DFT results

[PBE0@PBE] ZnO, under uniaxial strain of +2.25% in the [0001] direction, other dimensions fixed: calculated smallest direct gap = 3.234 eV; vs measured: unstrained ZnO (wurtzite, P63mc): band gap 3.2 eV
[GW (G0W0 from PBE)] ordered LaGa0.5Al0.5O3 [R-3, rhombohedral]: calculated smallest direct gap = 6.547 eV
[HSE06@PBE] ordered Sn0.5Si0.5C [P3m1, trigonal]: calculated smallest direct gap = 2.931 eV
[HSE06@PBE] LiAgTaNbO6 [R3], on the lattice of NaLiTaNbO6: calculated smallest direct gap = 4.091 eV
[HSE06@PBE] AlSb, uniaxial strain ∥ [111]: +2.25%: calculated smallest direct gap = 2.023 eV; vs measured: unstrained AlSb (zincblende, F-43m): smallest direct gap 2.3 eV (295 K, critical point E0, electroreflectance)
[GW (G0W0 from PBE)] Al3Ga3AsP5 [P1, triclinic], external pressure of 2 GPa: calculated smallest direct gap = 2.178 eV
[HSE06@PBE] Zn2CdSe3 [I-4m2, tetragonal]: calculated smallest direct gap = 1.911 eV
[GW (G0W0 from PBE)] TiNiSi [F-43m], at 15 GPa: calculated smallest direct gap = 2.133 eV
[DFT-LDA] orthorhombic CaCl2 [Pnnm, orthorhombic]: calculated smallest direct gap = 5.175 eV; vs measured: band gap 10.5 eV (single crystal, XPS and quantum yield)
[GGA-PBE] GaSc2N3 [I4/mmm, tetragonal], uniaxial strain ∥ [001]: -3%: calculated smallest direct gap = 0.433 eV
[HSE06@PBE] ordered Sn0.5Si0.5O2 [I-4, tetragonal], under uniaxial strain of -3.6% in the [001] direction, other dimensions fixed: calculated smallest direct gap = 5.479 eV
[GW (G0W0 from PBE)] zinc-blende BP [F-43m]: calculated smallest direct gap = 4.330 eV; vs measured: BP (F-43m): smallest direct gap 4.25 eV (film, photo- and electroreflectance)